DFT results

We ran MACE-MPA-0 (machine-learned potential) on Ta4CrW3N4 in I4mm (+3% biaxial strain in the (001) plane) and found that its volume is 12 A^3/atom.
When the CsCl-type NdHg (100)/orthorhombic SrBi2Ta2O9 (100) interface is calculated with r²SCAN+rVV10, the shortest nearest-neighbor distance across the interface is 2.22 angstrom and the interface dipole barrier is -2.46 eV.
We ran r²SCAN+rVV10 on Sr9In2As6Te3 in Pmmn, #59 and found that its theoretical density is 4.77 g/cm3, its ΔE vs. competing phases is 59 meV/atom and its atomization energy per atom is 3.83 eV/atom.
We ran r²SCAN+rVV10 and r²SCAN on As2Se2S in C2/m, #12 and found that its electron polaron coupling constant α is 0.670, its electron polaron binding energy is 13 meV, its electron polaron effective mass is 0.21 m_0, its Frohlich coupling strength for holes is 1.03, its Eb (hole polaron) is 20 meV and its polaron effective mass mp* (holes) is 0.56 m_0.
We ran DFT (r2SCAN) on Sn-119 Mossbauer data on La2RhSn4 in Amm2, #38 and found that its ⟨δ⟩ relative to CaSnO3 or SnO2 is 2.02 mm/s.
When RbCrF6 in R-3, #148 is calculated with r²SCAN+U (remark: the magnetic order is undecided), the largest site-resolved magnetic moment is 0.87 μB, the magnetisation μ0M is 0.10 T and the ferromagnetic stabilization energy relative to the lowest competing magnetic order is 0.0 meV per magnetic atom.
When the (001) surface of SrHg2 in Imma, #74 (outermost layer Sr, subsurface 2 Hg) is calculated with DFT (r2SCAN), the E_surf is 0.8 J/m2.
When C28H40B2N8Ni in P-1, #2 is calculated with r²SCAN+rVV10, the density-of-states mass of conduction electrons is 18 m_0, the electron effective density of states (Nc) at 300 K is 1.9e+21 cm⁻³, the energy separation to the next conduction band is 1.30 eV, the m*_DOS,h is 20 m_0, the effective DOS Nv (T = 300 K) is 2.2e+21 cm⁻³ and the ΔE(VB1–VB2) is 0.30 eV.
When Dy4Ir7Ge6 in Im-3m, #229 is calculated with DFT (r2SCAN), the CIE L* is 77, the redness (a*) is -5, the b* is 1 and the C* value in CIELAB color space is 5.
We ran optB88-vdW on a Ga atom occupying a Sn lattice site in Li2Sn2Se3 in P-1, #2 (1 in 10) (remark: doubtful: it includes the strain energy of another functional's geometry) and found that its substitution energy E_sub is 0.6 eV.
We ran r²SCAN+SOC on a Zn atom occupying a Pd lattice site in Pd2P in Fm-3m, #225 (1 in 16) (remark: doubtful) and found that its substitution energy E_sub is 0.5 eV.
We ran DFT (r2SCAN) on alpha-uranium disilicide and found that its free-carrier plasma frequency is 2.24 eV, its rms band velocity at the Fermi level is 2.34 ×10⁵ m/s, its figure of merit ρ0λ is 25.3 ×10⁻¹⁶ Ω m², its minimum plasma frequency is 2.05 eV, its maximum plasma frequency is 2.57 eV and its best-axis ρλ is 20.4 ×10⁻¹⁶ Ω m².
When Mg2GeTe4 in I-4, #82 is calculated with r²SCAN+rVV10, the volume is 33 A^3/atom.
When RbKTe2 in P-62m, #189 is calculated with r²SCAN+rVV10, the average Rb Bader charge is 0.78 e, the average K Bader charge is 0.80 e and the average Te Bader charge is -0.79 e.
We ran r²SCAN+rVV10 on NH4(HF)3F in R3c, #161 and found that its rms displacement of N along c at 298 K is 0.181 angstrom, its √⟨u_⊥c²⟩ of N at 298 K is 0.172 angstrom, its rms displacement of H along c at 298 K is 0.239 angstrom, its √⟨u_⊥c²⟩ of H at 298 K is 0.217 angstrom, its rms displacement of F along c at 298 K is 0.298 angstrom and its √⟨u_⊥c²⟩ of F at 298 K is 0.188 angstrom.
We ran a hydrogen-like model (on r²SCAN+rVV10's band mass) on interstitial H in Ag2HgGeTe2S2 in C2 (remark: a hydrogen-like estimate) and found that its HSE06 donor charge transition level below the conduction band minimum is 0.01 eV and its ionisation energy of the defect's deepest level with respect to the nearer band edge (HSE06) is 0.01 eV.
We ran hybrid DFT (HSE06) on EuY2O4 in Fd-3m and found that its calculated direct band gap is 2.26 eV and its calculated SOC-corrected band gap is 1.94 eV.
We ran DFT (r2SCAN) on Rb2Al2Sb2O7 in P-3m1, #164 and found that its electronic contribution to the dielectric constant is 3.00, its ionic permittivity is 3.60, its index of refraction (n) is 1.73, its Δn is 0.097, its R (below Eg) is 0.072 and its αe is 22.4 Å³ per formula unit.
When ZnSe (zinc monoselenide) in R3m, #160 is calculated with DFT (r2SCAN), the conduction-band effective mass is 0.14 m_0. As measured, ZnSe (F-43m) has an electron mass of 0.13 m_e.
When the (100) surface of Sc4GaO in Cmcm, #63 is calculated with DFT (r2SCAN) (remark: perhaps lowered by a distortion), the E_surf is 1.2 J/m2.
When Ba2NiTaO6 in Fm-3m, #225 is calculated with hybrid DFT (HSE06), the calculated single-spin-channel band gap is 4.40 eV.
We ran phonons at Γ and the response to a field (r²SCAN+rVV10) on BiScS3 in Pnma (temperature: 600, bands: hse06, carriers: holes, doping: 19) and found that its static permittivity entered in the AMSET transport calculation is 26.1 and its effective energy of the polar optical phonons is 30 meV.
When the (0001) surface of HoCd2 in P6/mmm, #191 (outermost layer half a layer of Ho, subsurface 2 Cd) is calculated with DFT (r2SCAN), the perpendicular relaxation of the outermost holmium atoms away from the slab's central plane is -0.35 angstrom.
We ran DFT (r2SCAN) on Si7C in P-4m2, #115 (+1% biaxial strain in the (001) plane) and found that its volume is 18 A^3/atom.
When AgNi2Te3 in P-3m1, #164 is calculated with DFT (r2SCAN), the bandwidth of hyperbolic dispersion is 0.00 eV and the ⟨ε2^inter⟩ (800–2500 nm) is 31.
We ran DFT (r2SCAN) on LaInTeO6 in P-31c, #163 and found that its average La Bader charge is 2.31 e, its average In Bader charge is 1.99 e, its average Te Bader charge is 3.43 e and its average O Bader charge is -1.29 e.
When HPbOI in C2/m, #12 is calculated with mBJ, the calculated largest eigenvalue gap in the neighborhood of the Fermi level is 3.010 eV and the calculated electronic gap between occupied and empty levels is 3.010 eV.
When SrGe2As2 in R-3m is calculated with r²SCAN+rVV10, the Fermi-level DOS projected onto Sr 4d orbitals (per eV per Sr atom) is 0.004, the Fermi-level DOS projected onto Ge 4s orbitals (per eV per Ge atom) is 0.008, the Fermi-level DOS projected onto Ge 4p orbitals (per eV per Ge atom) is 0.008, the Fermi-level DOS projected onto As 4s orbitals (per eV per As atom) is 0.003 and the Fermi-level DOS projected onto As 4p orbitals (per eV per As atom) is 0.015.
When YNpBr6 in C2, #5 is calculated with r²SCAN+rVV10 shifted to the HSE06 gap, the lowest photon energy with direct absorption coefficient α_dir ≥ 1 μm⁻¹ is 3.46 eV, the calculated offset of the absorption onset above the band gap is 0.12 eV, the lowest photon energy with direct absorption coefficient α_dir ≥ 10 μm⁻¹ is 4.31 eV, the coefficient of direct absorption for 589 nm light is 0.00 per μm and the maximum theoretical PV efficiency for a 0.5-micrometer-thick absorber (direct absorption only) is 1.0 %.
When the (201) surface of BaAu3Ge in P4/nmm, #129 (outermost layer Ge, subsurface Au) is calculated with DFT (r2SCAN), the azimuthally averaged tensile surface stress is 0.7 N/m.
When ZnGaAsS in R3m, #160 is calculated with r²SCAN + SOC, the intrinsic σ/τ at 900 K is 0.00060 ×10¹⁸ per Ω m s.
We ran HSE06 + SOC on Y2Cl3 (diyttrium trichloride) in C2/m, #12 and found that its σ/τ in the direction of maximum conductivity at zero doping and T = 600 K is 0.00017 ×10¹⁸ per Ω m s and its σ/τ in the direction of maximum conductivity at zero doping and T = 900 K is 0.014 ×10¹⁸ per Ω m s.